Computed values

Cu₂MgSiS₄ (space group I4̄2m, tetragonal), point defect Al_Si, growth conditions most conducive to defect formation / r²SCAN with HSE06 band edges / defect formation energy at the valence band maximum (q = 0): 1.27 eV / defect formation energy at the valence band maximum (q = -1): 1.47 eV
RbTlCu₂F₆ (space group I422, tetragonal), 4 GPa / PBEsol+DMFT / largest local d moment surviving at long times in the paramagnet: 0.957 Bohr magnetons / maximum instantaneous local moment of a d shell: 0.979 Bohr magnetons
1T-niobium ditelluride, without spin polarization / r²SCAN+rVV10 / average volume per atom: 27 Å³/atom; vs experimental value: NbTe2 (C2/m): volume = 26.20 Å³/atom (diffraction)
MnNi₅As (space group P4/mmm, tetragonal) / r2SCAN / largest atom-resolved magnetic moment: 3.68 Bohr magnetons / magnetization: 0.68 T / absolute value of the spin polarization at EF: 20 % / ferromagnetic stabilization energy relative to the lowest competing magnetic order: 7 meV per magnetic atom
CuAuSe₄ (space group P2₁/m, monoclinic) / HSE06 + spin-orbit coupling / undoped Seebeck coefficient along the best-conducting direction at 600 K: -412 μV/K / undoped Seebeck coefficient along the best-conducting direction at 900 K: -309 μV/K / intrinsic thermopower along the second most conductive direction at 300 K: 668 μV/K / intrinsic thermopower along the second most conductive direction at 600 K: 376 μV/K
ordered Hf₀.₅Ti₁.₅C (space group Pm, monoclinic) / PBEsol (remark: without LO-TO splitting) / highest optical phonon frequency at Γ: 659 cm-1
BiIrS (space group P2₁3, cubic) / r2SCAN / average volume per atom: 20 Å³/atom
Sr₃Ir₂O₇ (space group P2/c, monoclinic) / HSE06 / computed electronic band gap: 1.3 eV; vs experimental value: Sr3Ir2O7 (tetragonal Ruddlesden-Popper n=2, Ccce): band gap = 0.13 eV (quoted earlier experiment)
SrMg₄Au₅ (space group P4/mmm, tetragonal) / r2SCAN / DOS at EF: 0.35 per eV per atom
veszelyite (Cu₂Zn(PO₄)(OH)₃·2H₂O) / HSE06 / largest absolute integrated magnetization in any Cu atomic sphere: 0.78 Bohr magnetons
SrSn₄Te₅ (space group Immm, orthorhombic) / r²SCAN+rVV10 / b-axis electron effective mass: 0.053 m0 / effective mass of electrons along the crystallographic a axis: 0.49 m0 / conduction-band effective mass along c: 0.95 m0
manganese orthogermanate (space group Pnma, orthorhombic) / r²SCAN+U / computed aV (lowest direct gap): 0.09 eV / d ln M/d ln V: 0.08 / incompressibility K: 119 GPa; vs experimental value: bulk modulus = 123 GPa (olivine, powder, 300 K, high-pressure synchrotron x-ray diffraction)
gallium phosphate (space group I4̄, tetragonal) / r²SCAN+rVV10 / calculated density: 3.18 g/cc / energy above the convex hull of competing phases: 20 meV/atom / atomization energy per atom: 5.32 eV/atom; vs experimental value: GaPO4 (trigonal, P3121): density = 3.567 g/cm³
YIr₂O₆ (space group P3̄1m, trigonal) / r2SCAN / magnetic moment per atom: 0.0 Bohr magnetons per atom
amorphous Te₈₄Sb₁₆ / r²SCAN with HSE06's shift (remark: a learned potential made the glass) / n at 1550 nm: 5.145
CaZr₂TeO₈ (space group Cmmm, orthorhombic), point defect Sb_Te / HSE06 (remark: further charges may be stable) / (0/-) defect level above the top of the valence band: 0.65 eV / (0/-) defect level below the bottom of the conduction band: 3.29 eV
kesterite Cu₂BeSnSe₄, T = 300 K / r2SCAN / median heat-carrier MFP: 110 nm / median group velocity of heat-carrying phonons: 2.2 km s⁻¹ / median phonon lifetime (heat-carrying modes): 41 ps
rutile TiO2 (space group P42/mnm), electrons / HSE06 + spin-orbit coupling / peak τ-scaled power factor σS²/τ at 300 K: 57 ×10¹⁰ W/(m K² s) / peak τ-scaled power factor σS²/τ at 600 K: 120 ×10¹⁰ W/(m K² s) / peak τ-scaled power factor σS²/τ at 900 K: 150 ×10¹⁰ W/(m K² s)
Ni₃Sn (space group P6₃/mmc, hexagonal) / r2SCAN / width of the hyperbolic region: 0.00 eV / average interband ε₂ between 800 and 2500 nm: 44
TaRuCo₂ (space group P4/mmm, tetragonal), +2.4% [100] uniaxial strain / PET-OMAD-S (machine-learned potential) / lowest optical-branch frequency at the BZ center (negative for an imaginary mode): 144.9 cm-1
C₅H₅NCl₂ (space group P2₁/m, monoclinic) / r²SCAN+rVV10 / electron DOS mass mde: 5.5 m0 / effective density of states in the conduction band at 300 K: 3.2e+20 cm^-3 / E_CB2 − E_CB1: 0.08 eV / hole mass: 4.7 m0 / hole DOS mass mdh: 8.1 m0 / 300 K effective density of valence-band states NV: 5.8e+20 cm^-3
MnNb2N3 (space group Cmcm) / r2SCAN / calculated density: 7.41 g/cc / energy above the convex hull of competing phases: 30 meV/atom / atomization energy per atom: 6.14 eV/atom / density of states at the Fermi level: 0.05 per eV per atom
SrO (100) (Fm3̄m) with a Ta₄AlC₃ (0001) (P6₃/mmc) overlayer / r²SCAN+rVV10 / shortest interatomic distance across the interface: 2.02 Å / interfacial dipole shift: 3.34 eV
UAu₂ (space group Cmcm, orthorhombic) / HSE06 / computed electronic band gap: 0.0 eV
hafnium dodecaboride (space group Fm3̄m, cubic) / LAK / average volume per atom: 8 Å³/atom
CsK₂TaO₄ (space group I4̄2m, tetragonal) / r²SCAN shifted to the HSE06 gap / long-wavelength refractive index: 1.67 / high-frequency dielectric constant: 2.79 / n(589 nm): 1.69 / Δn(λ → ∞): 0.005 / Δn at 589 nm: 0.005 / νd: 46
Ru₂ZnAl₃ (space group Cmmm, orthorhombic) / r2SCAN / lowest optical-branch frequency at the BZ center (negative for an imaginary mode): 95.20 cm-1
Fr₂TlRhF₆ (space group Fm3̄m, cubic) / TM / computed lowest direct bandgap: 2.292 eV
Zr₂ZnAs (space group Amm2, orthorhombic) / r2SCAN / CIELAB lightness L*: 71 / CIE 1976 a* coordinate: 6 / b* (CIELAB color): 0.00 / CIE 1976 a,b chroma: 6
ScAgZnSn (space group Pmmm) / r2SCAN / elastic stiffness C11: 135 GPa / elastic stiffness C12: 71.8 GPa / elastic stiffness C13: 60.5 GPa / elastic stiffness C22: 134 GPa / elastic stiffness C23: 55.9 GPa / elastic stiffness C33: 110 GPa
C6O3N6 (space group P63/m) / r²SCAN+rVV10 / energy spacing of the two uppermost valence bands: 0.00 eV
Na₄HgAs₂ (space group R3̄m, rhombohedral) / r²SCAN+rVV10 shifted to the HSE06 gap / computed blueshift of the absorption onset from the bandgap: 0.63 eV / direct-transition absorption onset at α = 10 × 10⁴ cm⁻¹: 2.49 eV / maximum theoretical PV efficiency for a 0.5-micrometer-thick absorber (direct absorption only): 18.0 %